Calculated properties

Formula & Space group & Theory & Result & measured \\
\hline
ZnZr$_6$N$_4$ & No. 63 & r2SCAN, harmonic & lattice vibrational entropy (r2SCAN, T = 298 K) 249 J/(mol K); highest q = 0 phonon frequency from the analytic part of the r2SCAN dynamical matrix 518 cm^-1; r²SCAN minimum phonon frequency (negative if imaginary, otherwise set to 0) 0 cm^-1; lowest optical phonon frequency ω$_{opt}$(Γ) in r2SCAN (< 0 if imaginary) 61 cm^-1; mean vibrational frequency from the r²SCAN functional 286 cm^-1; r2SCAN ZPE 53.2 meV atom⁻¹ & - \\
Fe2Co7Al2B8 & Imm2 & r2SCAN, harmonic & lattice vibrational entropy (r2SCAN, T = 298 K) 314 J/(mol K); highest q = 0 phonon frequency from the analytic part of the r2SCAN dynamical matrix 790 cm^-1; r²SCAN minimum phonon frequency (negative if imaginary, otherwise set to 0) 0 cm^-1; lowest optical phonon frequency ω$_{opt}$(Γ) in r2SCAN (< 0 if imaginary) 76 cm^-1; mean vibrational frequency from the r²SCAN functional 390 cm^-1; r2SCAN ZPE 72.6 meV atom⁻¹ & - \\
Al2TiO5 & C2/c & r2SCAN, harmonic & lattice vibrational entropy (r2SCAN, T = 298 K) 103.2 J/(mol K); highest q = 0 phonon frequency from the analytic part of the r2SCAN dynamical matrix 827 cm^-1; r²SCAN minimum phonon frequency (negative if imaginary, otherwise set to 0) 0 cm^-1; lowest optical phonon frequency ω$_{opt}$(Γ) in r2SCAN (< 0 if imaginary) 89 cm^-1; mean vibrational frequency from the r²SCAN functional 451 cm^-1; r2SCAN ZPE 83.9 meV atom⁻¹ & Al2TiO5 (Cmcm): standard entropy 109.7 J/(mol K) (298 K) \\
CaZn2F6 & P-31m & r2SCAN, harmonic & lattice vibrational entropy (r2SCAN, T = 298 K) 226.8 J/(mol K); highest q = 0 phonon frequency from the analytic part of the r2SCAN dynamical matrix 458 cm^-1; r²SCAN minimum phonon frequency (negative if imaginary, otherwise set to 0) 0 cm^-1; lowest optical phonon frequency ω$_{opt}$(Γ) in r2SCAN (< 0 if imaginary) 104 cm^-1; mean vibrational frequency from the r²SCAN functional 252 cm^-1; r2SCAN ZPE 46.9 meV atom⁻¹ & - \\
Zr$_4$CoN$_2$ & No. 63 & r2SCAN, harmonic & lattice vibrational entropy (r2SCAN, T = 298 K) 169.4 J/(mol K); highest q = 0 phonon frequency from the analytic part of the r2SCAN dynamical matrix 493 cm^-1; r²SCAN minimum phonon frequency (negative if imaginary, otherwise set to 0) 0 cm^-1; lowest optical phonon frequency ω$_{opt}$(Γ) in r2SCAN (< 0 if imaginary) 81 cm^-1; mean vibrational frequency from the r²SCAN functional 260 cm^-1; r2SCAN ZPE 48.3 meV atom⁻¹ & - \\
K$_5$Au$_4$Cd$_4$ & No. 87 & r2SCAN, harmonic & lattice vibrational entropy (r2SCAN, T = 298 K) 685 J/(mol K); highest q = 0 phonon frequency from the analytic part of the r2SCAN dynamical matrix 129 cm^-1; r²SCAN minimum phonon frequency (negative if imaginary, otherwise set to 0) 0 cm^-1; lowest optical phonon frequency ω$_{opt}$(Γ) in r2SCAN (< 0 if imaginary) 23 cm^-1; mean vibrational frequency from the r²SCAN functional 78 cm^-1; r2SCAN ZPE 14.5 meV atom⁻¹ & - \\
double perovskite Ba2ScNbO6 & Fm-3m & r2SCAN, harmonic & lattice vibrational entropy (r2SCAN, T = 298 K) 231 J/(mol K); highest q = 0 phonon frequency from the analytic part of the r2SCAN dynamical matrix 794 cm^-1; r²SCAN minimum phonon frequency (negative if imaginary, otherwise set to 0) 0 cm^-1; lowest optical phonon frequency ω$_{opt}$(Γ) in r2SCAN (< 0 if imaginary) 109 cm^-1; mean vibrational frequency from the r²SCAN functional 300 cm^-1; r2SCAN ZPE 55.7 meV atom⁻¹ & - \\
γ-Nb$_4$N$_3$ & No. 139 & r2SCAN, harmonic & lattice vibrational entropy (r2SCAN, T = 298 K) 150.5 J/(mol K); highest q = 0 phonon frequency from the analytic part of the r2SCAN dynamical matrix 606 cm^-1; r²SCAN minimum phonon frequency (negative if imaginary, otherwise set to 0) 0 cm^-1; lowest optical phonon frequency ω$_{opt}$(Γ) in r2SCAN (< 0 if imaginary) 73 cm^-1; mean vibrational frequency from the r²SCAN functional 325 cm^-1; r2SCAN ZPE 60.4 meV atom⁻¹ & - \\
HfTi$_2$O & No. 65 & r2SCAN, harmonic & lattice vibrational entropy (r2SCAN, T = 298 K) 95.2 J/(mol K); highest q = 0 phonon frequency from the analytic part of the r2SCAN dynamical matrix 543 cm^-1; r²SCAN minimum phonon frequency (negative if imaginary, otherwise set to 0) 0 cm^-1; lowest optical phonon frequency ω$_{opt}$(Γ) in r2SCAN (< 0 if imaginary) 156 cm^-1; mean vibrational frequency from the r²SCAN functional 269 cm^-1; r2SCAN ZPE 50.0 meV atom⁻¹ & - \\
NaLi$_4$F$_5$ & No. 166 & r2SCAN, harmonic & lattice vibrational entropy (r2SCAN, T = 298 K) 191 J/(mol K); highest q = 0 phonon frequency from the analytic part of the r2SCAN dynamical matrix 626 cm^-1; r²SCAN minimum phonon frequency (negative if imaginary, otherwise set to 0) 0 cm^-1; lowest optical phonon frequency ω$_{opt}$(Γ) in r2SCAN (< 0 if imaginary) 55 cm^-1; mean vibrational frequency from the r²SCAN functional 306 cm^-1; r2SCAN ZPE 56.9 meV atom⁻¹ & - \\
Ho$_4$PdZn$_3$ & No. 123 & r2SCAN, harmonic & lattice vibrational entropy (r2SCAN, T = 298 K) 367.2 J/(mol K); highest q = 0 phonon frequency from the analytic part of the r2SCAN dynamical matrix 138 cm^-1; r²SCAN minimum phonon frequency (negative if imaginary, otherwise set to 0) 0 cm^-1; lowest optical phonon frequency ω$_{opt}$(Γ) in r2SCAN (< 0 if imaginary) 45 cm^-1; mean vibrational frequency from the r²SCAN functional 97 cm^-1; r2SCAN ZPE 18.0 meV atom⁻¹ & - \\
Cu2SnSe2S & Cmc21 & r2SCAN, harmonic & lattice vibrational entropy (r2SCAN, T = 298 K) 223.8 J/(mol K); highest q = 0 phonon frequency from the analytic part of the r2SCAN dynamical matrix 285 cm^-1; r²SCAN minimum phonon frequency (negative if imaginary, otherwise set to 0) 0 cm^-1; lowest optical phonon frequency ω$_{opt}$(Γ) in r2SCAN (< 0 if imaginary) 45 cm^-1; mean vibrational frequency from the r²SCAN functional 152 cm^-1; r2SCAN ZPE 28.3 meV atom⁻¹ & - \\
DyNiAl & P-62m & r2SCAN, harmonic & lattice vibrational entropy (r2SCAN, T = 298 K) 103.2 J/(mol K); highest q = 0 phonon frequency from the analytic part of the r2SCAN dynamical matrix 302 cm^-1; r²SCAN minimum phonon frequency (negative if imaginary, otherwise set to 0) 0 cm^-1; lowest optical phonon frequency ω$_{opt}$(Γ) in r2SCAN (< 0 if imaginary) 93 cm^-1; mean vibrational frequency from the r²SCAN functional 164 cm^-1; r2SCAN ZPE 30.6 meV atom⁻¹ & - \\
NiCrO$_4$ & No. 63 & harmonic phonons (r2SCAN, with PBEsol+U's Born charges) & lattice vibrational entropy (r2SCAN, T = 298 K) 102.6 J/(mol K); r²SCAN-calculated harmonic lattice heat capacity C$_v$ at 298 K 107.4 J/(mol K); highest q = 0 phonon frequency from the analytic part of the r2SCAN dynamical matrix 976 cm^-1; r²SCAN minimum phonon frequency (negative if imaginary, otherwise set to 0) 0 cm^-1; lowest optical phonon frequency ω$_{opt}$(Γ) in r2SCAN (< 0 if imaginary) 155 cm^-1; mean vibrational frequency from the r²SCAN functional 418 cm^-1 & highest zone-centre phonon 925 cm⁻¹ (powder, infrared absorption) \\
stannite Cu$_2$ZnSnS$_4$ & - & r2SCAN, harmonic & lattice vibrational entropy (r2SCAN, T = 298 K) 253.6 J/(mol K); highest q = 0 phonon frequency from the analytic part of the r2SCAN dynamical matrix 349 cm^-1; r²SCAN minimum phonon frequency (negative if imaginary, otherwise set to 0) 0 cm^-1; lowest optical phonon frequency ω$_{opt}$(Γ) in r2SCAN (< 0 if imaginary) 75 cm^-1; mean vibrational frequency from the r²SCAN functional 198 cm^-1; r2SCAN ZPE 36.8 meV atom⁻¹ & Cu2ZnSnS4 (I-4): highest zone-centre phonon 352 cm⁻¹ (single crystal, polarised Raman scattering) \\
KPt$_4$Ge$_2$ & No. 136 & r2SCAN, harmonic & lattice vibrational entropy (r2SCAN, T = 298 K) 273.0 J/(mol K); highest q = 0 phonon frequency from the analytic part of the r2SCAN dynamical matrix 239 cm^-1; r²SCAN minimum phonon frequency (negative if imaginary, otherwise set to 0) 0 cm^-1; lowest optical phonon frequency ω$_{opt}$(Γ) in r2SCAN (< 0 if imaginary) 63 cm^-1; mean vibrational frequency from the r²SCAN functional 133 cm^-1; r2SCAN ZPE 24.8 meV atom⁻¹ & - \\
ε-Hf$_3$N$_2$ & - & r2SCAN, harmonic & lattice vibrational entropy (r2SCAN, T = 298 K) 124.5 J/(mol K); highest q = 0 phonon frequency from the analytic part of the r2SCAN dynamical matrix 519 cm^-1; r²SCAN minimum phonon frequency (negative if imaginary, otherwise set to 0) 0 cm^-1; lowest optical phonon frequency ω$_{opt}$(Γ) in r2SCAN (< 0 if imaginary) 96 cm^-1; mean vibrational frequency from the r²SCAN functional 282 cm^-1; r2SCAN ZPE 52.5 meV atom⁻¹ & - \\
CrTiN$_2$ & No. 141 & r2SCAN, harmonic & lattice vibrational entropy (r2SCAN, T = 298 K) 60.4 J/(mol K); highest q = 0 phonon frequency from the analytic part of the r2SCAN dynamical matrix 591 cm^-1; r²SCAN minimum phonon frequency (negative if imaginary, otherwise set to 0) 0 cm^-1; lowest optical phonon frequency ω$_{opt}$(Γ) in r2SCAN (< 0 if imaginary) 202 cm^-1; mean vibrational frequency from the r²SCAN functional 392 cm^-1; r2SCAN ZPE 72.9 meV atom⁻¹ & - \\
Cu2HgSnTe4 & I-42m & r2SCAN, harmonic & lattice vibrational entropy (r2SCAN, T = 298 K) 362.4 J/(mol K); highest q = 0 phonon frequency from the analytic part of the r2SCAN dynamical matrix 187 cm^-1; r²SCAN minimum phonon frequency (negative if imaginary, otherwise set to 0) 0 cm^-1; lowest optical phonon frequency ω$_{opt}$(Γ) in r2SCAN (< 0 if imaginary) 36 cm^-1; mean vibrational frequency from the r²SCAN functional 108 cm^-1; r2SCAN ZPE 20.1 meV atom⁻¹ & - \\
YInS3 & P21/m & r2SCAN, harmonic & lattice vibrational entropy (r2SCAN, T = 298 K) 165.5 J/(mol K); highest q = 0 phonon frequency from the analytic part of the r2SCAN dynamical matrix 374 cm^-1; r²SCAN minimum phonon frequency (negative if imaginary, otherwise set to 0) 0 cm^-1; lowest optical phonon frequency ω$_{opt}$(Γ) in r2SCAN (< 0 if imaginary) 38 cm^-1; mean vibrational frequency from the r²SCAN functional 188 cm^-1; r2SCAN ZPE 34.9 meV atom⁻¹ & - \\
Ga2TeSe2 & I41md & r2SCAN, harmonic & lattice vibrational entropy (r2SCAN, T = 298 K) 194.0 J/(mol K); highest q = 0 phonon frequency from the analytic part of the r2SCAN dynamical matrix 285 cm^-1; r²SCAN minimum phonon frequency (negative if imaginary, otherwise set to 0) 0 cm^-1; lowest optical phonon frequency ω$_{opt}$(Γ) in r2SCAN (< 0 if imaginary) 45 cm^-1; mean vibrational frequency from the r²SCAN functional 148 cm^-1; r2SCAN ZPE 27.6 meV atom⁻¹ & - \\
C49 HfSi$_2$ & - & r2SCAN, harmonic & lattice vibrational entropy (r2SCAN, T = 298 K) 74.7 J/(mol K); highest q = 0 phonon frequency from the analytic part of the r2SCAN dynamical matrix 455 cm^-1; r²SCAN minimum phonon frequency (negative if imaginary, otherwise set to 0) 0 cm^-1; lowest optical phonon frequency ω$_{opt}$(Γ) in r2SCAN (< 0 if imaginary) 112 cm^-1; mean vibrational frequency from the r²SCAN functional 246 cm^-1; r2SCAN ZPE 45.8 meV atom⁻¹ & - \\
MgZn7Se8 & C2 & r2SCAN, harmonic & lattice vibrational entropy (r2SCAN, T = 298 K) 570 J/(mol K); highest q = 0 phonon frequency from the analytic part of the r2SCAN dynamical matrix 299 cm^-1; r²SCAN minimum phonon frequency (negative if imaginary, otherwise set to 0) 0 cm^-1; lowest optical phonon frequency ω$_{opt}$(Γ) in r2SCAN (< 0 if imaginary) 58 cm^-1; mean vibrational frequency from the r²SCAN functional 159 cm^-1; r2SCAN ZPE 29.5 meV atom⁻¹ & - \\
Pd8GeTe2 & R3c & r2SCAN, harmonic & lattice vibrational entropy (r2SCAN, T = 298 K) 472 J/(mol K); highest q = 0 phonon frequency from the analytic part of the r2SCAN dynamical matrix 217 cm^-1; r²SCAN minimum phonon frequency (negative if imaginary, otherwise set to 0) 0 cm^-1; lowest optical phonon frequency ω$_{opt}$(Γ) in r2SCAN (< 0 if imaginary) 26 cm^-1; mean vibrational frequency from the r²SCAN functional 116 cm^-1; r2SCAN ZPE 21.5 meV atom⁻¹ & - \\
Sc$_2$CoCuSn$_2$ & No. 115 & r2SCAN, harmonic & lattice vibrational entropy (r2SCAN, T = 298 K) 198.6 J/(mol K); highest q = 0 phonon frequency from the analytic part of the r2SCAN dynamical matrix 238 cm^-1; r²SCAN minimum phonon frequency (negative if imaginary, otherwise set to 0) 0 cm^-1; lowest optical phonon frequency ω$_{opt}$(Γ) in r2SCAN (< 0 if imaginary) 112 cm^-1; mean vibrational frequency from the r²SCAN functional 163 cm^-1; r2SCAN ZPE 30.4 meV atom⁻¹ & - \\
Ti$_5$C$_4$O & No. 166 & r2SCAN, harmonic & lattice vibrational entropy (r2SCAN, T = 298 K) 145 J/(mol K); highest q = 0 phonon frequency from the analytic part of the r2SCAN dynamical matrix 716 cm^-1; r²SCAN minimum phonon frequency (negative if imaginary, otherwise set to 0) 0 cm^-1; lowest optical phonon frequency ω$_{opt}$(Γ) in r2SCAN (< 0 if imaginary) 111 cm^-1; mean vibrational frequency from the r²SCAN functional 411 cm^-1; r2SCAN ZPE 76.4 meV atom⁻¹ & - \\
ScZn$_2$Ge & No. 123 & r2SCAN, harmonic & lattice vibrational entropy (r2SCAN, T = 298 K) 140.4 J/(mol K); highest q = 0 phonon frequency from the analytic part of the r2SCAN dynamical matrix 276 cm^-1; r²SCAN minimum phonon frequency (negative if imaginary, otherwise set to 0) 0 cm^-1; lowest optical phonon frequency ω$_{opt}$(Γ) in r2SCAN (< 0 if imaginary) 106 cm^-1; mean vibrational frequency from the r²SCAN functional 155 cm^-1; r2SCAN ZPE 28.8 meV atom⁻¹ & - \\
Zn2InGaO5 & P63/mmc & r2SCAN, harmonic & lattice vibrational entropy (r2SCAN, T = 298 K) 180.0 J/(mol K); highest q = 0 phonon frequency from the analytic part of the r2SCAN dynamical matrix 636 cm^-1; r²SCAN minimum phonon frequency (negative if imaginary, otherwise set to 0) 0 cm^-1; lowest optical phonon frequency ω$_{opt}$(Γ) in r2SCAN (< 0 if imaginary) 38 cm^-1; mean vibrational frequency from the r²SCAN functional 339 cm^-1; r2SCAN ZPE 63.1 meV atom⁻¹ & - \\
MnFe2Co3 & P4/mmm & r2SCAN, harmonic & lattice vibrational entropy (r2SCAN, T = 298 K) 143.4 J/(mol K); highest q = 0 phonon frequency from the analytic part of the r2SCAN dynamical matrix 325 cm^-1; r²SCAN minimum phonon frequency (negative if imaginary, otherwise set to 0) 0 cm^-1; lowest optical phonon frequency ω$_{opt}$(Γ) in r2SCAN (< 0 if imaginary) 158 cm^-1; mean vibrational frequency from the r²SCAN functional 236 cm^-1; r2SCAN ZPE 43.9 meV atom⁻¹ & - \\